According to GGA-PBEsol, CdHg2ZnTe4 in R3m has an E_form of -0.25 eV atom⁻¹.

According to r²SCAN, Zr3VSi4C8 in P1 (remark: doubtful: it includes the strain energy of another functional's geometry) has an E_form of -0.15 eV atom⁻¹.

According to r2SCAN+rVV10, YIn2Te4 in R-3m has an E_form of -0.79 eV atom⁻¹.

At the r2SCAN+rVV10 level, LaYb3S6 in P21/m shows an E_form of -2.20 eV atom⁻¹.

At the r2SCAN+rVV10 level, MgV2O2F8 in C2/m shows an E_form of -3.14 eV atom⁻¹.

According to HSEsol, Na2ZnGe2S6 in Cc has an E_form of -0.82 eV atom⁻¹.

At the revTPSS level, cubic thallium monoiodide shows an E_form of -0.61 eV atom⁻¹. In experiments on TlI (Cmcm), the formation enthalpy is -29.6 kcal/mol (single crystal, 298 K).

At the r2SCAN+rVV10 level, BaAg6Bi2 in P4/mmm shows an E_form of -0.21 eV atom⁻¹.

At the r2SCAN+rVV10 level, Ge2OsTe2 in P21/c shows an E_form of 0.07 eV atom⁻¹.

According to r²SCAN, ScZrN in P63mc has an E_form of -1.42 eV atom⁻¹.

According to r²SCAN, Mg26O25 in R-3 has an E_form of -2.89 eV atom⁻¹.

According to r²SCAN, Ba2Sr(BO3)2 in C2/m has an E_form of -3.05 eV atom⁻¹.

According to r²SCAN, RhPd5Al6 in Cmmm has an E_form of -0.92 eV atom⁻¹.

According to r2SCAN+U+rVV10, Tl2CoBr4 in P21/m has an E_form of -0.83 eV atom⁻¹.

According to r²SCAN, Ag2IrGa in Amm2 has an E_form of -0.20 eV atom⁻¹.

At the r²SCAN level, AcAg(SeO3)2 in R-3 shows an E_form of -1.55 eV atom⁻¹.

At the r2SCAN+rVV10 level, CdMnSn in P4/nmm (remark: not the ground state) shows an E_form of -0.02 eV atom⁻¹.

According to r²SCAN, IrPd2Zn5 in I4/mmm has an E_form of -0.40 eV atom⁻¹.

According to WC, MgHf3N4 in Pm-3m has an E_form of -1.82 eV atom⁻¹.

At the r2SCAN+rVV10 level, Y6SnP2Te3 in C2/m shows an E_form of -1.63 eV atom⁻¹.

At the revPBE level, cubic Laves phase ScNi2 shows an E_form of -0.51 eV atom⁻¹. Experiment gives ScNi2 (Fd-3m) a formation enthalpy of -129 kJ/mol (powder, direct synthesis calorimetry).

According to r²SCAN, distrontium divanadate in P-1 has an E_form of -3.02 eV atom⁻¹.

According to r²SCAN, Ho3WB7 in Cmcm has an E_form of -0.68 eV atom⁻¹.

At the r²SCAN level, CaGeP2 in C2/c shows an E_form of -0.65 eV atom⁻¹.

According to r²SCAN, lanthanum dioxide carbonate in Ama2 has an E_form of -3.03 eV atom⁻¹.

At the r²SCAN level, Ba4Au3Bi in I4/mmm shows an E_form of -0.86 eV atom⁻¹.

According to r²SCAN, SrAu6Zn in P4/mmm has an E_form of -0.34 eV atom⁻¹.

At the r2SCAN+rVV10 level, Rb3Cu2Cl7 in Ccce shows an E_form of -1.59 eV atom⁻¹.

At the r²SCAN level, SrIr3Si2 in Imma shows an E_form of -0.84 eV atom⁻¹.

According to SevenNet-0 (machine-learned potential), Ir3Ni4 in Imm2 has an E_form of 0.08 eV atom⁻¹.

According to HSE06, LiNbO3-type FeScO3 in R3c has an E_form of -2.72 eV atom⁻¹.

At the r²SCAN level, Ti4CrMn5 in P4/mmm shows an E_form of -0.10 eV atom⁻¹.